The atomic electron affinity of platinum is 205 kJ/mol.

What is the atomic electron affinity of tungsten? It is 79 kJ/mol.

The atomic electron affinity of the indium atom is 37 kJ/mol.

The element lanthanum has an atomic electron affinity of 54 kJ/mol.